First-principles data

At the r²SCAN level, Sc4Pd2Pt3 (C2/m) shows a formation energy of -1.1 eV/atom.
At the SevenNet-0 (machine-learned potential) level, TaMoPt6 (P-6m2) shows a formation energy of -0.5 eV/atom.
In the lab, Ti2O3 (R-3c) shows a formation enthalpy of -1521 kJ/mol, or -3.153 eV/atom (298 K, Kubaschewski thermochemical tables). At the r²SCAN level, corundum-type titanium(III) oxide shows a formation energy of -3.2 eV/atom.
According to GGA-PBEsol, MgV3Fe8 (R3m) (remark: doubtful) has a formation energy of 0.0 eV/atom.
At the LDA level, LuScTa2O8 (I-4m2) shows a formation energy of -3.4 eV/atom.
As measured, Ni4B3 (Pnma) has a formation enthalpy of -179.1 kJ/mol (orthorhombic, 298 K). At the r²SCAN level, Ni4B3 (Pnma) shows a formation energy of -0.3 eV/atom.
At the r²SCAN level, PrZn3 (Pnma) shows a formation energy of -0.4 eV/atom.
At the r2SCAN+U level, NaCeTi2O6 (Pmn21) shows a formation energy of -3.3 eV/atom.
According to r²SCAN, La3Ir (Cmcm) has a formation energy of -0.5 eV/atom.
At the r²SCAN level, Li3In2Se4F (P-421m) shows a formation energy of -1.4 eV/atom.
According to GGA-PBEsol, LaCuAuGaGe (Imm2) (1/1 SL) has a formation energy of -0.6 eV/atom.
At the r²SCAN level, LiSiS (P-3m1) shows a formation energy of -0.9 eV/atom.
According to r²SCAN, Ra2Mn3Bi2O2 (I4/mmm) has a formation energy of -1.3 eV/atom.
At the r²SCAN level, CaAu11Sn (C2/m) shows a formation energy of -0.2 eV/atom.
At the r2SCAN+rVV10 level, GeSb2Po2Te2 (R-3m) shows a formation energy of -0.1 eV/atom.
At the r²SCAN level, TaW3Mo4Ru4Pt4 (Immm) shows a formation energy of -0.2 eV/atom.
At the LDA level, ZrIrSb (F-43m) shows a formation energy of -1.0 eV/atom.
According to r²SCAN, MgZr2Ni (P4mm) has a formation energy of -0.1 eV/atom.
According to r²SCAN, Bi11O16(PO4) (P1) has a formation energy of -1.4 eV/atom.
According to r2SCAN+U, Tl2Mn(SeO4)2·6H2O (P2_1/c) has a formation energy of -1.1 eV/atom.
At the r²SCAN level, Nb6Mo5Si (Immm) shows a formation energy of -0.2 eV/atom.
At the r2SCAN+rVV10 level, PdPtBi6 (R-3) shows a formation energy of -0.1 eV/atom.
When Ga2Se3 (phase not stated) is measured, the formation enthalpy is -406 kJ/mol (298 K, emf cell). According to r2SCAN+rVV10, Ga2Se3 (P-3m1) has a formation energy of -0.5 eV/atom.
According to revPBE+D3, NaBa4Sb3O12 (Im-3m) has a formation energy of -2.2 eV/atom.
At the LDA level, ordered In0.2Ga0.6Al0.2As (R3m) (remark: doubtful: it includes the strain energy of another functional's geometry) shows a formation energy of -0.3 eV/atom.
At the GGA-PBEsol level, ordered Cd0.5Zn0.5S0.25Te0.5Se0.25 (Pm) shows a formation energy of -0.5 eV/atom.
According to LDA, Rb3LaCl6 (R-3) has a formation energy of -2.3 eV/atom.
According to PET-OMat-S (machine-learned potential), ordered Ga0.75Al0.25P0.5As0.5 (Fmm2) has a formation energy of -0.4 eV/atom.
According to r²SCAN, EuPt2H6 (P4/mmm) has a formation energy of -0.4 eV/atom.
Experiment gives Mn4Al11 (P-1) a formation enthalpy of -318.1 kJ/mol. At the r²SCAN level, Mn4Al11 (P-1) shows a formation energy of -0.2 eV/atom.
According to HSE06, hafnium germanate (I4_1/a) has a formation energy of -2.7 eV/atom.
According to LDA, PbSnS2 (Pmc2_1) (remark: doubtful: it includes the strain energy of another functional's geometry) has a formation energy of -0.5 eV/atom.